DFT results

orthorhombic Sr2P2O7 (Pnma), holes by HSE06 + SOC → Seebeck coefficient at 300 K (doping 1e+18 per cm³) 660 μV/K, Seebeck coefficient at 300 K (doping 1e+19 per cm³) 461 μV/K, Seebeck coefficient at 300 K (doping 1e+20 per cm³) 263 μV/K, Seebeck coefficient at 300 K (doping 1e+21 per cm³) 76 μV/K
BaPtAuSn2 (P4/nmm) by r²SCAN → reflectance (450 nm) 46 %, reflectance (550 nm) 58 %, reflectance (633 nm) 65 %, reflectance (650 nm) 65 %
monoclinic Sc2FeSi2 (C2/m) by r²SCAN → mean Bader charge (Sc) 1.52 e, mean Bader charge (Fe) -0.59 e, mean Bader charge (Si) -1.23 e
In3AlN3Sb (P3m1) by HISS → lowest optical phonon at the zone centre (negative if imaginary) 47.00 cm⁻¹
orthorhombic ZnBe2Te3 (Imm2), temperature: 600, bands: hse06, carriers: holes, doping: 19 by AMSET without the carriers' screening of phonons (r2SCAN's bands fitted to HSE06's, with spin-orbit coupling) → mobility of holes at 600 K by AMSET 57 cm²/(V s), mobility of holes at 600 K by AMSET along the second-best axis 53 cm²/(V s), share of polar phonons in the pure crystal's scattering of holes at 600 K 92 %, rate at which polar phonons scatter holes in the pure crystal at 600 K 62.7 per ps, mobility with 10¹⁹ holes per cm³ at 600 K by AMSET 40 cm²/(V s), conductivity with 10¹⁹ holes per cm³ at 600 K by AMSET 64 S/cm
tetragonal Na2WO4 (I-42m) by r²SCAN → lowest optical phonon at the zone centre (negative if imaginary) 118.3 cm⁻¹, mean electronic relative permittivity 2.218, long-wavelength refractive index (mean over directions) 1.489, birefringence (extraordinary less ordinary index) 0.020 [experimental value: Na2WO4 (Fd-3m): refractive index = 1.679 (powder, at 589 nm, grain immersion)]
WC-type NbN, -1% uniaxial strain along [11-20] by r²SCAN → lowest optical phonon at the zone centre (negative if imaginary) 523.2 cm⁻¹
Ce2Ni3BeSi4 (P-4m2) by r²SCAN → mean Bader charge (Ce) 1.50 e, mean Bader charge (Ni) -0.82 e, mean Bader charge (Be) 1.37 e, mean Bader charge (Si) -0.48 e
orthorhombic ZnNiTiO4 (Imma) by HSE06 → sizes of the largest moments within atomic spheres (Ni) 1.69 μB
clinopyroxene SrMnGe2O6(110) surface by r²SCAN → surface ionization energy 5.0 eV
tetragonal Hf2Ni2InBi (I-42d) by HSE06 → calculated band gap 0.3 eV
monoclinic ZrTe2 (C2/m) by PET-OMAD-S (machine-learned potential) → energy of formation -0.9 eV per atom [experimental value: ZrTe2 (P-3m1): formation enthalpy = -294.1 kJ/mol, or -1.016 eV/atom (powder, 298.15 K, fluorine combustion calorimetry)]
orthorhombic Ti5Pd6Sn (Immm) by r²SCAN → states at the Fermi level per eV per atom of its element (Ti 3d) 1.11, states at the Fermi level per eV per atom of its element (Pd 4d) 0.30, states at the Fermi level per eV per atom of its element (Sn 5s) 0.034, states at the Fermi level per eV per atom of its element (Sn 5p) 0.29
triclinic C20H24Cl4N6Zn2 (P-1) by r2SCAN+rVV10 → calculated least direct gap 2.96 eV
Ru5CoAl6 (P4/mmm), neutral Ru vacancy (site 2 of 3), 24-atom cell, from the pure elements by HSE06 (remark: doubtful: it includes the strain energy of another functional's geometry) → defect formation energy 1.8 eV
orthorhombic ordered In0.2Ga0.6Al0.2P (Imm2) by r²SCAN → volume 21 Å³ per atom
monoclinic KLaP4O12 (P2_1) by r²SCAN → electronic permittivity 2.56, ionic permittivity 4.23, refractive index 1.60, birefringence 0.018, reflectance below the gap 0.053, electronic polarisability 20.9 Å³ per formula unit
hydrohalite (NaCl·2H2O) by r2SCAN+rVV10 → elastic constant (C46) -1.2 GPa
a-O45.45Si36.36N18.18, Hf_Si, mean over sites by HSE06 (remark: this method missed its lab check in oxides; a learned potential made the glass; HSE06 spreads holes too much in silica) → vertical level above valence band (charge -1 to 0) 3.10 eV, vertical level below conduction band (charge -1 to 0) 2.43 eV
C14H20N2NaO2P (Cc) by r2SCAN+rVV10 → bulk over shear modulus 2.47, longitudinal sound speed 3.48 km/s, transverse sound speed 1.78 km/s, mean sound speed 2.00 km/s, Debye temperature 281 K, minimum lattice thermal conductivity 0.88 W/(m K)
Sc8Pd4AgHgIn2 (P2/m) by SOGGA → volume 19 Å³ per atom
tetragonal TiS2 (I4_1/amd), Re_Ti, 1 in 8 by r2SCANh (remark: doubtful) → net spin moment of the cell 0.500 μB, largest spin moment on one atom 0.533 μB
MnCo3 (R-3m) by r²SCAN → energy of formation 0.0 eV per atom
orthorhombic TiP2Se6 (Fdd2) by HSE06 → calculated band gap 1.9 eV
orthorhombic Nb2Zn3Al3 (Pmmm) by r²SCAN → field gradient Vzz (Nb) 0.24 ×10²¹ V/m², field gradient's asymmetry (Nb) 0.98, quadrupole coupling size (Nb) 1.86 MHz, highest NQR line (Nb) 0.284 MHz
monoclinic MnV3(PO4)4 (Pm) by r2SCAN+U → energy above hull 44 meV/atom, density 3.52 g/cm³
monoclinic Ba2YTe3 (C2/m) by r2SCAN+rVV10 → elastic constant (C11) 71.9 GPa, elastic constant (C12) 21.2 GPa, elastic constant (C13) 32.4 GPa, elastic constant (C22) 72.9 GPa, elastic constant (C23) 32.6 GPa, elastic constant (C33) 62.8 GPa
tetragonal CaTeO4 (I4_1/a) by r2SCAN shifted to the HSE06 gap → refractive index at long wavelengths 1.88, electronic permittivity 3.54, refractive index at 589 nm 1.92, birefringence at long wavelengths 0.034, birefringence at 589 nm 0.035, Abbe number 31
trigonal InRu2O6 (P-3m1) by r²SCAN → states at the Fermi level 0.31 per eV per atom
monoclinic Rb4U3PuO12 (C2/m) by r2SCAN+U → volume 16 Å³ per atom
2H-NbSe2, +1.5% biaxial strain in the (0001) plane by HISS → density of states within about 0.2 eV of the Fermi level 0.787 states/eV per atom
PtSc on amorphous Al2O3 by r²SCAN (remark: a learned potential made the glass) → work function of the parted electrode 3.09 eV, unrelaxed work of separation 2.85 J/m²